First-principles data

At the r2SCAN meta-GGA level, Ta4NbGe3 [I4/mcm] shows an average volume per atom of 16.5 Å3/atom. At the r2SCAN meta-GGA level, Sr3Cu2O4F2 [I4/mmm] shows a splitting between the top valence band and the next same-spin band of 0.00 eV. According to vdW-DF-cx, Mg3Sb2 [P-3m1] has an average volume per atom of 26.1 Å3/atom. Experiment gives it a volume of 26.18 Å³/atom (diffraction). According to r2SCAN+rVV10, cubic GaP(110) on top of tetragonal CuAlS2(110), lattice match 3 has a work of separation W_sep of 0.56 J/m2, a shortest interatomic distance across the interface of 2.19 angstrom and an interface dipole energy of -0.11 eV. According to a learned potential, a-Al0.56Si0.44O1.72 has a mass per unit volume of 2.541 g/cm^3, an atomic number density of 75.70 atoms/nm³ and an average cation coordination number of 4.183. According to r2SCAN meta-GGA, Ca6Mg2Ir [Fm-3m, cubic] has a shear modulus μ of 11.9 GPa, an E-modulus of 30.4 GPa, a Poisson ratio (ν) of 0.28, a theoretical density of 2.52 g/cm^3, a K of 22.9 GPa and a universal anisotropy index A^U of 0.47. According to HSE06 with spin–orbit coupling, an In0.5625Al0.4375Sb/In0.75Al0.25Sb heterostructure (substrate: In0.75Al0.25Sb(001)) has a conduction band offset ΔE_c (positive if lower in In0.5625Al0.4375Sb) of -0.199 eV, a valence band offset ΔE_v (positive if lower in In0.75Al0.25Sb) of -0.041 eV, a calculated energy gap of In0.5625Al0.4375Sb of 0.769 eV and a calculated energy gap of In0.75Al0.25Sb of 0.529 eV. At the HSE06 hybrid DFT level, the point defect N_{Si} in Ba3Ca2Si2N6 [C2/c, monoclinic] shows a trap level E_t − E_v (1+/1-) of 1.53 eV, a trap depth E_c − E_t (1+/1-) of 1.10 eV, a trap level E_t − E_v (1-/2-) of 2.57 eV and a trap depth E_c − E_t (1-/2-) of 0.06 eV. At the r2SCAN+rVV10 level, C20H28Ag2N4O10S2 [P-1] shows a m_e* at 17° from c of 1.6 m0 and a m_e* (19° from a*) of 2.2 m0. At the MACE-MPA-0 (machine-learned potential) level, PtNi2Co3 [P4/mmm] shows an E_form of 0.02 eV per atom. At the r2SCAN meta-GGA level, Sr2Ti2As2OF2 [I4/mmm, tetragonal] shows a 1D u_rms(Sr) at 0 K of 0.042 angstrom, a 1D u_rms(Ti) at 0 K of 0.045 angstrom, a 1D u_rms(As) at 0 K of 0.041 angstrom, a 1D u_rms(O) at 0 K of 0.058 angstrom and a 1D u_rms(F) at 0 K of 0.062 angstrom. At the r2SCAN+rVV10 shifted to the HSE06 gap level, C21H14ClFO2 [P-1] shows a photon energy hν at the 1 per micron onset of direct absorption of 3.17 eV, a calculated absorption onset relative to the band gap of 0.00 eV, a photon energy hν at the 10 per micron onset of direct absorption of 3.22 eV, a direct optical absorption coefficient α at λ = 589 nm of 0.00 per μm and an ideal PCE at 0.5 μm absorber thickness (direct transitions only) of 3.0 %. According to r2SCAN+rVV10, C16H16N2O4Zn [P2/c] has a closest H–C contact distance of 1.08 angstrom, a closest C–O contact distance of 1.24 angstrom, a nearest-neighbour spacing d(C–C) of 1.34 angstrom, a closest N–C contact distance of 1.34 angstrom and a closest Zn–O contact distance of 1.93 angstrom. According to r2SCAN+rVV10, C10H10N2O8S2Zn [P-1, triclinic] has a hole effective mass at 13° from the b axis of 17 m0, a hole effective mass at 13 degrees from the crystallographic a direction of 37 m0 and a hole effective mass at 18° from the c* axis of 42 m0. According to HSE06 hybrid DFT, HgB2SnO6 [R-3] has a calculated E_g of 3.50 eV. At the r2SCAN meta-GGA level, CaCuAg2Al2 [Cmmm, orthorhombic] shows an average Bader volume of Ca of 14.6 Å³, an average Bader volume of Cu of 20.4 Å³, an average Bader volume of Ag of 25.2 Å³ and an average Bader volume of Al of 12.6 Å³. At the HSE06+D3(BJ) level, HfTaSnS6 [P3m1, trigonal] (at the lattice parameters of HfTaSnSe6) (remark: doubtful: the run may have ended in a false, metastable or unconverged electronic or spin state) shows a near-Fermi-level density of states (DOS, window half-width ≈ 0.2 eV) of 0.133 states/eV per atom. According to HSE06 with spin–orbit coupling, electron carriers in LiSi2N3 [Cmc21, orthorhombic] has a S at carrier concentration 1e+18 cm⁻³ and T = 900 K of -764 μV K⁻¹, a S at carrier concentration 1e+19 cm⁻³ and T = 900 K of -566 μV K⁻¹, a S at carrier concentration 1e+20 cm⁻³ and T = 900 K of -373 μV K⁻¹ and a S at carrier concentration 1e+21 cm⁻³ and T = 900 K of -198 μV K⁻¹. At the HSE06 hybrid DFT level, Pb5CdS5Se [P3m1, trigonal] (-1% uniaxial strain parallel to [0001]) shows a calculated direct band gap of 0.942 eV, an E(ε) − E(0) of 0.462 meV/atom and a longitudinal stress in uniaxial tension (+) or compression (−) of -0.571 GPa. According to r2SCAN+D3(BJ), C10H6As4O4 [Fmmm, orthorhombic] has a largest H–ligand distance in the first coordination shell of 1.076 angstrom. According to r2SCAN meta-GGA, interstitial Cu (Cu_{i}) diffusion in diamond-cubic Ge (q=+1) (remark: The lowest form's or the saddle's largest moves, in the smaller cell and then in HSE06, add up to over 0.8 Å, so HSE06's value is less sure) has a ΔE_m for three-dimensional migration of 0.07 eV. According to r2SCAN meta-GGA, La4RuIr [Cmmm] has a bare conduction-electron plasma energy E_p of 2.60 eV, a smallest principal value of unscreened ħω_p of 2.40 eV, an energy of the lowest plasmon mode of 10.86 eV, a plasmonic quality factor −ε_1/ε_2 at 633 nm of 0.15, a total solar absorptance of an opaque surface of 45 % and a VLT (10 nm film) of 28 %. At the r2SCAN+rVV10 level, rhombohedral Sr3V2O8(01-12) on top of cubic KCl(110) shows an ideal work of separation of 0.52 J/m2, a shortest interatomic distance across the interface of 2.62 angstrom and an interface dipole potential of -0.17 eV. According to r2SCAN meta-GGA, KSrSc6Au8Ge8 [P31m, trigonal] has a theoretical density of 8.64 g/cm^3, an energy above the lowest-energy combination of other phases of 17 meV/atom, an E_coh of 4.26 eV per atom and an electronic DOS g(E_F) of 0.27 per eV per atom. At the r2SCAN+rVV10 level, Ti3TeSe6 [P-3m1, trigonal] (remark: elastically unstable) shows an elastic constant C11 of 103 GPa, an elastic constant C12 of 31.6 GPa, an elastic constant C13 of 9.9 GPa, an elastic constant C33 of 34.0 GPa, an elastic constant C44 of -1.2 GPa and an elastic constant C14 of 1.8 GPa. At the r2SCAN+rVV10 level, La2SnBi [Cmcm] shows a shear modulus μ of 28.0 GPa, an E-modulus of 72.0 GPa, a Poisson ratio (ν) of 0.28, a theoretical density of 7.34 g/cm^3, a K of 55.1 GPa and a universal anisotropy index A^U of 2.2. According to SevenNet-l3i5 (machine-learned potential), MgIn2HfO6 [R-3, rhombohedral] (remark: doubtful: the cells may differ in a second way, such as a distortion that only some of them made, so their differences needn't come from the stated change) has an incompressibility of 127 GPa. At the PET-OMat-S+D3(BJ) (machine-learned potential) level, LiY2RuO6 [C2/m] (at 5 GPa) shows an average volume per atom of 10.8 Å3/atom. At the r2SCAN meta-GGA level, GeAs [Pbam, orthorhombic] (temperature: 300) shows a LTC in the direction of easiest heat flow at room temperature from the phonon Boltzmann equation at the r2SCAN level of 35.51 W/(m·K), a Tr(κ_L)/3 of the isotopically pure material at room temperature (BTE, r2SCAN functional) of 16.74 W/(m·K), a 4-phonon to total scattering rate ratio for heat-carrying modes (phonon BTE, r2SCAN, 300 K) of 6.7 %, a mean free path above which phonons carry half of the heat at room temperature (Boltzmann transport, r²SCAN) of 186.7 nm, a BTE-calculated LTC along the a axis at room temperature using r2SCAN of 4.98 W/(m·K) and a lattice thermal conductivity along the b axis at room temperature (BTE, r2SCAN) of 7.37 W/(m·K). At the HSE06 hybrid DFT level, Mg2Hg2Se3S [Pm, monoclinic] shows a theoretical density of 5.539 g/cm^3, an average nearest-neighbor distance of 2.543 angstrom, an a-axis lattice constant of 5.995 angstrom, a lattice parameter b of 4.257 angstrom, a lattice parameter c of 8.444 angstrom and a conventional unit-cell parameter β of 90.09 deg. At the r2SCAN+U level, NiTiTeO6 [P-31c, trigonal] shows a mean on-site interatomic force constant (IFC) for Ni of 121 N/m, a mean on-site interatomic force constant (IFC) for Ti of 350 N/m, a mean on-site interatomic force constant (IFC) for Te of 732 N/m and a mean on-site interatomic force constant (IFC) for O of 240 N/m. At the DFT (PBEsol) level, VRu3 [I4/mmm, tetragonal] shows an average volume per atom of 13.3 Å3/atom.